Sc5SiS4 [I4/m], (001) surface; r²SCAN; adsorption energy of whole N2 in r2SCAN: -0.43 eV
HfS2 monolayer contacted by Os (10-10); r²SCAN+rVV10 (remark: the sheet didn't stay whole); unrelaxed work of separation: 1.82 J/m²; spacing: 2.04 Å; work function of the contact: 5.21 eV; change of vacuum level on adding the sheet: -0.119 eV
BiAlO3 [Cm], on the lattice of BiGaO3; HSE; theoretical band gap: 3.6 eV
rock-salt magnesia, +1.5% [111] uniaxial strain; LC-ωPBE; volume: 9 Å³/atom; vs measured: unstrained MgO (Fm-3m): volume = 9.33 Å³/atom (298 K, diffraction)
amorphous 79SiO2·21GeO2; r²SCAN+rVV10 (remark: a learned potential made the glass); density: 2.509 g/cm³; Young's modulus: 59.198 GPa; mean coordination of the cations: 4.012; mean bond length: 1.647 Å; formation energy: -2.700 eV/atom
Sr2MgAu4Si3 (strontium magnesium gold silicide) [P-4m2]; r²SCAN; states at Fermi level with spin-orbit coupling: 0.42 per eV per atom
C6H10Cl2CuN14 [P21/c]; r²SCAN+rVV10; magnetisation: 0.033 T
strontium magnesium niobate [P-3m1]; r²SCAN; bulk over shear modulus: 1.67; longitudinal sound speed: 7.14 km/s; transverse sound speed: 4.12 km/s; mean sound speed: 4.57 km/s; Debye temperature: 581 K; minimum lattice thermal conductivity: 1.6 W/(m K)